Computed values

As measured, BaPd2As2 (P4/mmm) has a heat capacity of 124 J/(mol K) (300 K, relaxation calorimetry). r2SCAN gives the barium palladium arsenide BaPd₂As₂ (P4/mmm) a constant-volume heat capacity at 50 K of 60.5 J/(mol K), a constant-volume heat capacity at 100 K of 97.5 J/(mol K), a constant-volume heat capacity at 200 K of 116.5 J/(mol K), a constant-volume heat capacity at 298 K of 121.0 J/(mol K), a constant-volume heat capacity at 600 K of 123.5 J/(mol K) and a constant-volume heat capacity at 1000 K of 124.5 J/(mol K).

r2SCAN predicts that the barium indium hydride Ba₉In₄H (I4/m) has an E_hull of 3 meV atom⁻¹, a cohesion energy of 2.61 eV per atom, a Fermi-level density of states of 1.18 per eV per atom, a bare linear specific-heat coefficient γb of 38.8 mJ/(mol K²) and a density ρ of 4.78 g/cm³.

r2SCAN+rVV10 predicts that PO₂F (P2₁2₁2₁) has a constant-volume heat capacity at 50 K of 15.2 J/(mol K), a constant-volume heat capacity at 100 K of 28.8 J/(mol K), a constant-volume heat capacity at 200 K of 49.6 J/(mol K), a constant-volume heat capacity at 298 K of 63.2 J/(mol K), a constant-volume heat capacity at 600 K of 84.0 J/(mol K) and a constant-volume heat capacity at 1000 K of 93.2 J/(mol K).

PBEsol+DMFT predicts that Heusler VCo₂Ga (110) (6.0 Å thin film) has a linear specific heat coefficient γ of 14.072 mJ/(mol K²).

r2SCAN gives YNbRh2Bi2 (Pmn21) a S_vib at 50 K of 25.2 J/(mol K), a S_vib at 100 K of 80.4 J/(mol K), a S_vib at 200 K of 165.6 J/(mol K), a S_vib at 298 K of 221.4 J/(mol K), a S_vib at 600 K of 324.0 J/(mol K) and a S_vib at 1000 K of 399.6 J/(mol K).

r2SCAN gives Sc₆PdCu₅ intermetallic (Cmmm) an E_hull of 0.0 meV atom⁻¹, a cohesion energy of 4.36 eV per atom, a Fermi-level density of states of 0.63 per eV per atom, a bare linear specific-heat coefficient γb of 17.8 mJ/(mol K²) and a density ρ of 5.61 g/cm³.

r2SCAN+DMFT at 600 K with a fixed double counting gives Ti₂GaC MAX phase (P6₃/mmc) a minimum of the magnetic-ion character at the VBM and at the CBM (DMFT, 0 if gapless or if the gap is set by a wide band) of 0.00 % and an electronic heat capacity coefficient by DMFT of 3.04 mJ/(mol K²).

Measurements on Ca2SiO4 (Pnma) find a heat capacity of 126.8 J/(mol K) (γ, 298.15 K, prepared from reagent-grade calcium carbonate and silica). Measurements on Ca2SiO4 (P21/c) find a bulk modulus of 103 GPa (powder). r2SCAN gives γ-Ca₂SiO₄ a bulk modulus at 0 K of 94 GPa, a bulk modulus at 300 K of 93 GPa, a Cp(300 K) of 126.7 J/(mol K) and a gravimetric heat capacity (T = 300 K) of 0.736 J/g·K.

PBEsol+DMFT gives the zirconium titanium niobium nitride ZrTi₂NbN₄ (P4/mmm) a linear specific heat coefficient γ of 8.776 mJ/(mol K²).

r2SCAN predicts that MgPtZn₃ intermetallic (P2₁/m) has an E_hull of 79 meV atom⁻¹, a cohesion energy of 2.75 eV per atom, a Fermi-level density of states of 0.22 per eV per atom, a bare linear specific-heat coefficient γb of 2.60 mJ/(mol K²), a density ρ of 8.75 g/cm³ and a SOC-corrected formation energy of -0.376 eV per atom.

r2SCAN predicts that the calcium palladium indium germanide Ca₂Pd₃InGe₄ (P-4m2) has an E_hull of 56 meV atom⁻¹, a cohesion energy of 4.05 eV per atom, a Fermi-level density of states of 0.43 per eV per atom, a bare linear specific-heat coefficient γb of 10.2 mJ/(mol K²) and a density ρ of 6.79 g/cm³.

r2SCAN gives V₃Rh₄Ga intermetallic (P2₁) an E_hull of 31 meV atom⁻¹, a cohesion energy of 5.33 eV per atom, a Fermi-level density of states of 0.47 per eV per atom, a bare linear specific-heat coefficient γb of 8.88 mJ/(mol K²) and a density ρ of 9.68 g/cm³.

PBEsol+DMFT predicts that ZrNb₃Mo₃Al intermetallic (R3) has a linear specific heat coefficient γ of 10.184 mJ/(mol K²).

r2SCAN predicts that the lanthanum ruthenium iridium silicide La₂RuIr₃Si₄ (P-4m2) has an E_hull of 37 meV atom⁻¹, a cohesion energy of 6.48 eV per atom, a Fermi-level density of states of 0.49 per eV per atom, a bare linear specific-heat coefficient γb of 11.6 mJ/(mol K²), a density ρ of 10.07 g/cm³ and a SOC-corrected formation energy of -1.055 eV per atom.

PBEsol+DMFT gives Nb2CoRu3 (Cmmm) a linear specific heat coefficient γ of 17.100 mJ/(mol K²).

PBEsol+DMFT gives VPd intermetallic (P4/nmm) a linear specific heat coefficient γ of 7.906 mJ/(mol K²).

r2SCAN+rVV10 predicts that Ge₃₇Te₃₀S₁₉Se₁₄ glass (remark: a learned potential made the glass) has a S_vib(300 K) of 4.83 k_B per atom and a zero-point vibrational energy of 28.6 meV atom⁻¹.

r2SCAN predicts that the tungsten cobalt boride W₂Co₂₁B₆ (Fm-3m) has an E_hull of 23 meV atom⁻¹, a cohesion energy of 5.39 eV per atom, a Fermi-level density of states of 0.76 per eV per atom, a bare linear specific-heat coefficient γb of 52.2 mJ/(mol K²), a density ρ of 9.85 g/cm³ and a SOC-corrected formation energy of -0.131 eV per atom.

PBEsol+DMFT gives TaMn intermetallic (Pm-3m) a linear specific heat coefficient γ of 1.352 mJ/(mol K²).

r2SCAN predicts that La6AgIn (I4/mmm) has an E_hull of 48 meV atom⁻¹, a cohesion energy of 3.82 eV per atom, a Fermi-level density of states of 0.99 per eV per atom, a bare linear specific-heat coefficient γb of 18.64 mJ/(mol K²) and a density ρ of 6.71 g/cm³.

r2SCAN gives CuSeO₄ (Pnma) a constant-volume heat capacity at 50 K of 21.0 J/(mol K), a constant-volume heat capacity at 100 K of 51.0 J/(mol K), a constant-volume heat capacity at 200 K of 88.8 J/(mol K), a constant-volume heat capacity at 298 K of 110.4 J/(mol K), a constant-volume heat capacity at 600 K of 135.6 J/(mol K) and a constant-volume heat capacity at 1000 K of 144.0 J/(mol K).

r2SCAN gives BaMnGa₃ intermetallic (Pm-3m) an E_hull of 81 meV atom⁻¹, a cohesion energy of 3.12 eV per atom, a Fermi-level density of states of 0.09 per eV per atom, a bare linear specific-heat coefficient γb of 1.05 mJ/(mol K²) and a density ρ of 5.95 g/cm³.

PBEsol+DMFT gives the copper chloride CuCl₃ (C2/m) (-1.2% [001] uniaxial strain) a linear specific heat coefficient γ of 13.944 mJ/(mol K²).

r2SCAN predicts that Mo2Ga2C (P63/mmc) has a constant-volume heat capacity at 50 K of 26.0 J/(mol K), a constant-volume heat capacity at 100 K of 62.0 J/(mol K), a constant-volume heat capacity at 200 K of 93.0 J/(mol K), a constant-volume heat capacity at 298 K of 106.5 J/(mol K), a constant-volume heat capacity at 600 K of 119.0 J/(mol K) and a constant-volume heat capacity at 1000 K of 122.5 J/(mol K).